At the r2SCAN level, monoclinic CoGe shows a formation energy per atom of -0.06 eV atom⁻¹. At the r2SCAN+rVV10 level, SnLaKSe4 in No. 4 shows a formation energy per atom of -1.39 eV atom⁻¹. According to r2SCAN, Be3K4O5 in No. 15 has a formation energy per atom of -2.20 eV atom⁻¹. According to HSE06, Ti3SnO8 in Immm has a formation energy per atom of -2.79 eV atom⁻¹. Experimentally, CoSe (P63/mmc) has a formation enthalpy of -14.6 kcal/mol (298 K). According to r2SCAN+rVV10, tetragonal CoSe in P4/nmm has a formation energy per atom of -0.20 eV atom⁻¹. At the r2SCAN level, Al3Sr8 in No. 2 shows a formation energy per atom of -0.11 eV atom⁻¹. At the r2SCAN level, Al8Cu6Mg in No. 148 shows a formation energy per atom of -0.20 eV atom⁻¹. According to r2SCAN, Ir7Mg4Si6 in No. 229 has a formation energy per atom of -0.66 eV atom⁻¹. According to r2SCAN, Gd2Si2O7 in No. 14 has a formation energy per atom of -3.43 eV atom⁻¹. At the r2SCAN level, Ga2AlP3 in C222 shows a formation energy per atom of -0.59 eV atom⁻¹. According to revPBE+D3, MnGeAs2 in No. 122 has a formation energy per atom of -0.02 eV atom⁻¹. According to r2SCAN, Ni2BaS3 in No. 63 has a formation energy per atom of -1.07 eV atom⁻¹. According to r2SCAN-L, Rb4OBr2 in No. 139 (remark: doubtful: it includes the strain energy of another functional's geometry) has a formation energy per atom of -1.60 eV atom⁻¹. At the r2SCAN+rVV10 level, SnInI3 in No. 161 shows a formation energy per atom of -0.47 eV atom⁻¹. When CdAg2SnS4 (phase not stated) is measured, the formation enthalpy is -383.3 kJ/mol, or -0.4966 eV/atom (298 K). According to AM05, CdAg2SnS4 in I-4 (remark: doubtful: it includes the strain energy of another functional's geometry) has a formation energy per atom of -0.31 eV atom⁻¹. At the r2SCAN+rVV10 level, Bi4InZr3Cs in No. 191 shows a formation energy per atom of -0.31 eV atom⁻¹. At the PET-MAD-S 1.6 (machine-learned potential) level, GaZn2Au8 in No. 12 shows a formation energy per atom of -0.12 eV atom⁻¹. According to r2SCAN, La4AgPdSn8 in Cm has a formation energy per atom of -0.73 eV atom⁻¹. At the r2SCAN level, MnFe3Sn4 in R3 (remark: doubtful: it includes the strain energy of another functional's geometry) shows a formation energy per atom of 0.32 eV atom⁻¹. At the r2SCAN+rVV10 level, NpTl3Se3 in No. 11 shows a formation energy per atom of -0.95 eV atom⁻¹. At the r2SCAN level, ScNi2B2C in P4/mmm shows a formation energy per atom of -0.44 eV atom⁻¹. At the r2SCAN level, PbOHBr in No. 62 shows a formation energy per atom of -1.18 eV atom⁻¹. At the r2SCAN level, LiCm(CN2)2 in P21/m shows a formation energy per atom of -0.80 eV atom⁻¹. At the PBEsol level, CdBaH2O2At2 in No. 8 shows a formation energy per atom of -1.38 eV atom⁻¹. According to r2SCAN+rVV10, In15BSb16 in No. 8 has a formation energy per atom of -0.13 eV atom⁻¹. At the SevenNet-0 (machine-learned potential) level, BaCoNiSb2 in I-4m2 shows a formation energy per atom of -0.48 eV atom⁻¹. At the r2SCAN0 level, Y-124 (Cu4YBa2O8) shows a formation energy per atom of -1.94 eV atom⁻¹. Experiment gives SrSi2 (I41/amd) a formation enthalpy of -120.9 kJ/mol (298 K, Knudsen effusion mass spectrometry and weight loss). According to PET-OMAD-S (machine-learned potential), SrSi2 in No. 62 has a formation energy per atom of -0.36 eV atom⁻¹. At the r2SCAN level, GaPtGe in No. 216 shows a formation energy per atom of -0.49 eV atom⁻¹. According to r2SCAN, SnGaZn2Au4La2 in No. 21 has a formation energy per atom of -0.66 eV atom⁻¹. According to r2SCAN+rVV10, CuYTe2 in No. 156 has a formation energy per atom of -1.05 eV atom⁻¹. According to r2SCAN+D3(BJ), SiBiSe3 in No. 148 has a formation energy per atom of -0.48 eV atom⁻¹.